Simulation summary

## CaMgZn2Al (I-4m2, tetragonal)
r²SCAN results
bare conduction-electron plasma energy E_p: 6.38 eV
smallest principal value of unscreened ħω_p: 6.26 eV
energy of the lowest plasmon mode: 12.11 eV
plasmonic quality factor −ε_1/ε_2 at 633 nm: 0.34
solar-weighted absorptance of an optically thick sample: 31 %
luminous transmittance T_lum for a 10 nm thin film: 23 %

## chalcopyrite BeGeN2, beryllium-on-germanium antisite defect
r2SCAN with HSE06 band edges results
no. of unpaired electrons for defect charge -1: 1
no. of unpaired electrons for defect charge -2: 0.00

## chalcopyrite cadmium germanium arsenide
r²SCAN results
G: 31 GPa
E: 80 GPa
experimental value: shear modulus 29.5 GPa, Young's modulus 74 GPa

## Y3CuGeSe7 (P63)
HSE06 with spin–orbit coupling results
thermopower of the undoped material at 900 K assuming DOS-proportional scattering: -557 μV/K

## NbVRu2Sb2 (Pm, monoclinic)
r2SCAN shifted to the HSE06 gap results
calculated excess of the optical onset over the energy gap: 0.73 eV
optical absorption edge at 10 μm⁻¹ (direct transitions only): 2.00 eV
direct absorption coefficient at 589 nm: 37 per μm
ideal solar cell efficiency for a 0.5 μm thick absorber with direct absorption only: 15.5 %

## NbW5Mo6 (Immm, orthorhombic)
r²SCAN results
V_zz at the Nb nucleus: 0.64 ×10²¹ V/m²
asymmetry parameter of the electric field gradient at Nb: 0.12
unsigned quadrupole coupling constant (QCC) of Nb: 4.94 MHz
highest NQR transition frequency for Nb: 0.822 MHz

## GeS2 (P21/c)
the study of doping limits (r2SCAN+rVV10, against HSE06's band edges) results
E_C − E_F at the n-type doping limit: -0.01 eV

## AgMgGe2O6 (C2/c)
r2SCAN shifted to the HSE06 gap results
calculated excess of the optical onset over the energy gap: 0.02 eV
direct absorption coefficient at 589 nm: 7.6 per μm
ideal solar cell efficiency for a 0.5 μm thick absorber with direct absorption only: 18.8 %

## EuCr2As2 (I4/mmm)
r²SCAN results
magnetic moment: 0.00 μB/atom

## BaSrCa2Se4 (P2/m, monoclinic)
HSE06 results
calculated E_g (direct): 2.83 eV
calculated fundamental gap including spin–orbit effects: 2.68 eV
calculated spin-orbit-corrected direct band-gap energy: 2.70 eV

## Cd6Te5Se (Cm, monoclinic), biaxially strained by +2.25% in the (010) plane
bond-order (force field) results
minimum optical phonon frequency ω_min at the Γ point (imaginary modes negative): 40.07 1/cm

## Hf2Zr5Ti2O9 (P31m, trigonal)
r2SCAN+U results
magnetic moment: 0.00 μB/atom

## BiAs2InSe2Te4 (Pm, monoclinic), biaxially strained by +1.5% in the (001) plane
r2SCAN+rVV10 results
a-axis lattice constant: 7.450 Å
b: 4.155 Å
c lattice constant: 19.44 Å
density ρ: 6.389 g/cm^3
average distance from each atom to its closest neighbor: 2.785 Å
shortest center-to-vertex distance in the Bi coordination polyhedron: 2.939 Å

## AgSn2Bi (R-3m, rhombohedral)
r2SCAN+rVV10 results
average Ag Bader charge: -0.15 e
average Sn Bader charge: 0.07 e
average Bi Bader charge: 0.01 e

## scandium vanadate (ScVO4) (Cmcm, orthorhombic)
r²SCAN results
ε_s: 13.4

## Ba2GeP2 (P21/c, monoclinic)
r²SCAN results
G: 24 GPa
E: 61 GPa